Crystal & Symmetry & System & measured & Method & Remark & Result \\
\hline
Zr$_3$Mn$_2$Al & P4/mmm & - & - & r2SCAN & - & Zr 4d contribution to N(E$_F$) in states per eV per Zr atom 0.87; Mn 3d contribution to N(E$_F$) in states per eV per Mn atom 0.31; Al 3p contribution to N(E$_F$) in states per eV per Al atom 0.14 \\
NbCu$_3$ & Pm-3m & - & - & rVV10 & - & minimum optical phonon frequency ω$_{min}$ at the Γ point (imaginary modes negative) 89.94 cm⁻¹ \\
AgIn$_2$S$_3$I & Cm & - & - & PBEsol & - & elastic Debye temperature θ$_D$ 181.7 K \\
Sr3LaMn2O8 & Amm2 & - & - & r2SCAN+U & - & average volume per atom 13.2 A^3/atom \\
C$_4$Se$_6$ & P2$_1$/c & at 4 GPa & - & r2SCAN+D3(BJ) & doubtful & effective mass of electrons 1.20 mₑ \\
C$_{28}$H$_{32}$B$_2$N$_8$O$_2$S$_4$U & P-1 & - & - & r2SCAN+rVV10 shifted to the HSE06 gap & - & refractive index at 589 nm in a direction 28° from the a axis 1.76; principal refractive index at 589 nm (axis inclined 44° to c) 1.86; principal refractive index at 589 nm (axis inclined 46° to c) 1.97 \\
ordered In$_{0.5}$Al$_{0.5}$GaSe$_3$ & Cm & - & - & r2SCAN & - & average volume per atom 23.8 A^3/atom \\
HgBe$_3$Te$_4$ & P-43m & H interstitial & - & the study of a defect in DD-RSH-CAM (with r2SCAN+rVV10's lattice and size correction) & - & DD-RSH-CAM donor transition level below the conduction band minimum 1.22 eV; defect acceptor level above the VBM (DD-RSH-CAM) 0.73 eV; deepest defect level from the nearest band edge (DD-RSH-CAM) 0.73 eV; formation energy of interstitial H⁺ with the Fermi level at the valence band maximum (DD-RSH-CAM, H$_2$ gas reference) 1.35 eV \\
BaSO$_4$ (barium sulfate) & Cmcm & (010) facet & - & r2SCAN & - & γ$_{surf}$ 0.28 J m⁻² \\
Sr3Sc2Ag2O5Se2 & I4/mmm & - & a = 4.134, c = 27.808 Å (powder XRD) & r2SCAN & - & unit cell dimension a 4.134 Å; unit-cell parameter c 28.00 Å; density ρ 5.597 g/cc; average nearest-neighbour interatomic distance 2.381 Å \\
NdZnAsO & P4/nmm & (101) surface, ending in Nd over ZnO, from the bulk band edges & - & HSE06 & 4f levels left out & surface IP 3.11 eV \\
ordered CeOI$_{0.75}$Br$_{0.25}$ & P4mm & - & - & r2SCAN+rVV10 & - & net magnetic moment μ 0.33 Bohr magnetons per atom \\
CaInBi & Pnma & - & - & r2SCAN+rVV10 & - & average volume per atom 30.8 A^3/atom \\
La$_2$Cu$_2$Al & Immm & - & - & r2SCAN & - & average Bader volume of La 24.5 Å3; average Bader volume of Cu 21.4 Å3; average Bader volume of Al 20.4 Å3 \\
La8P3NSe4 & R-3m & - & - & r2SCAN+rVV10 & - & ε″ (interband, 0.5 eV) 26; ε″ (interband, 0.75 eV) 10; ε″ (interband, 1 eV) 7.2; ε″ (interband, 1.25 eV) 3.1; ε″ (interband, 1.5 eV) 1.8; ε″ (interband, 2 eV) 0.85 \\
CmAlH$_6$ & R-3m & - & - & r2SCAN & - & in-plane electron effective mass m*$_{ab}$ 0.33 mₑ; m$_e$* along c 2.2 mₑ \\
TmMoO$_4$F & C2/m & Mo antisite on the Tm site & - & r2SCAN with HSE06 band edges & further charges may be stable & ZPL (e⁻ capture at q = +2) 2.90 eV; d$_{FC}$ (electron capture, initial charge state +2) 0.76 eV; ⟨ħω⟩ (e⁻ capture, initial q = +2) 88 meV; Huang–Rhys factor S (lower bound, electron capture, q = +2) 8.6; classical activation energy for non-radiative electron capture by a centre of charge +2 1.51 eV; peak emission energy E$_{em}$ for electron capture at charge +2 (if radiative) 2.14 eV \\
Sc-doped TiO$_2$ glass (12 cation % Sc) & - & - & - & r2SCAN+rVV10 & a learned potential made the glass & Cahill-Pohl minimum thermal conductivity at 300 K 1.2 W/m-K; high-temperature minimum thermal conductivity (Cahill model) 1.5 W/m-K; longitudinal acoustic (LA) sound velocity v$_{LA}$ 6.59 km s⁻¹; S-wave velocity 3.52 km s⁻¹ \\
Lu$_5$Re$_2$O$_{12}$ & C2/m & - & - & HSE06 & - & maximum absolute local magnetic moment on Re (atomic-sphere integration) 0.24 μ_B \\
Ca$_3$Sc$_2$O$_6$ & I4/mmm & - & - & PBEsol & - & hole effective mass m$_h$* harmonically averaged over directions 1.210 mₑ \\
RbH$_2$PO$_2$ (rubidium hypophosphite) & Pnma & substitutional F impurity at the O site & - & r2SCAN with HSE06 band edges & - & zero-phonon line for hole capture in charge state -1 3.74 eV; reorganization energy for hole capture by the q = -1 defect 1.68 eV; average phonon energy for hole capture in charge state -1 63 meV; classical activation energy for non-radiative capture of a hole by the defect with charge -1 0.63 eV; peak emission energy E$_{em}$ for hole capture at charge -1 (if radiative) 2.05 eV; luminescence band width at 300 K for capture of a hole by the defect with charge -1 0.84 eV \\
Fr$_2$B$_{12}$H$_{12}$ & Fm-3 & - & - & r2SCAN & - & H-site field-gradient asymmetry parameter 0.04; magnitude of C$_Q$(H) 0.137 MHz; highest NQR transition frequency for H 0.104 MHz \\
Pd$_2$Al & C2/m & - & - & BEEF-vdW & - & average volume per atom 15.1 A^3/atom \\
Pd$_7$Cd & Fm-3m & -1.2% biaxial strain in the (110) plane & - & PBEsol & - & average volume per atom 14.8 A^3/atom \\
I4/mmm WSi2(001) on P42/mnm MgF2(100) & - & - & - & r2SCAN+rVV10 with HSE06 band edges & this method failed a lab check: a barrier's change between two metals on one substrate & n-type SBH 2.55 eV; p-type SBH 7.08 eV \\
double perovskite barium dysprosium niobate & - & - & - & r2SCAN & - & m*$_{DOS}$ (electrons) 5.1 mₑ; CB effective density of states at 300 K 2.9e+20 per cm³; splitting between the lowest and second-lowest conduction bands 0.00 eV; hole effective mass 2.2 mₑ; hole density-of-states effective mass 7.3 mₑ; effective density of states at the valence band edge at 300 K 4.9e+20 per cm³ \\
SrPd5Ga2 & Immm & +2.4% biaxial strain in the (100) plane & - & SevenNet-0 (machine-learned potential) & - & strain energy 7.613 meV per atom; average in-plane stress (tensile positive) 2.630 GPa \\
CaEuRh$_2$In$_4$ & Amm2 & Eu-151 Moessbauer spectrometry & - & r2SCAN & - & δ$_{IS}$ (Eu, rel. to EuF$_3$) -7.5 mm/s; quadrupole coupling eQV_zz at the Eu site 12.12 mm/s; main component V$_{zz}$ of the EFG tensor at Eu 9.64 ×10²¹ V/m²; Eu-site field-gradient asymmetry parameter 0.69 \\
Ti2WIn & P4/mmm & - & - & PBEsol & - & formation energy per atom -0.21 eV/atom \\
BaSrSiS$_4$(10-1) surface & P2$_1$/m & top layer Sr, then S & - & r2SCAN+rVV10 & - & outward displacement of the outermost Sr atoms relative to the slab centre -0.27 Å \\
BaZnGa & P-6m2 & - & - & PBEsol & - & ρ$_{0λ}$ averaged over transport directions 13.95 10⁻¹⁶ Ω m²; ab-plane ρ × λ 10.85 10⁻¹⁶ Ω m²; product of resistivity and electron mean free path along the c direction 32.53 10⁻¹⁶ Ω m²; Poisson's ratio (Voigt–Reuss–Hill average) 0.333; longitudinal wave velocity of the polycrystalline aggregate 3.237 km s⁻¹; speed of sound (shear waves, polycrystal) 1.622 km s⁻¹ \\
triclinic In$_4$Sn$_3$O$_{12}$ (001)/cubic Na$_2$S (111) interface & - & - & - & r2SCAN+rVV10 & - & work per unit area to separate the interface into two free surfaces 1.11 J m⁻²; minimum distance across the interface d$_{min}$ 2.21 Å; interface dipole potential 1.20 eV \\